Simulation summary

1. Hf2IrGa3 (Cm): DFT-r2SCAN calculated electronic band gap Eg with SOC included 0.00 eV
2. ZnₓMg₁₋ₓO (x = 0.75) (P6₃mc), random alloy: DFT-HSE06 calculated electronic band gap Eg with SOC included 3.08 eV, calculated band gap bowing parameter 0.46 eV [experiment: Zn0.75Mg0.25O (alloy, P63mc): band gap 3.83 eV (film, optical absorption)]
3. ordered TaSe₁.₅S₀.₅ (P6̄m2): r2SCAN+rVV10 calculated electronic band gap Eg with SOC included 0.00 eV
4. BiSbAs (C2/m): DFT-HSE06 calculated electronic band gap Eg with SOC included 0.00 eV
5. CuMnTeSe (R3m): r2SCAN+rVV10 calculated electronic band gap Eg with SOC included 0.00 eV
6. MgGeₓSi₁₋ₓAs₂ (x = 0.75) (I4̄2d), random alloy: DFT-HSE06 calculated electronic band gap Eg with SOC included 1.65 eV
7. YbRhIn₂ (Cmcm): DFT-r2SCAN calculated electronic band gap Eg with SOC included 0.00 eV
8. La₄SiBiSe₂ (P2/m): r2SCAN+rVV10 calculated electronic band gap Eg with SOC included 0.00 eV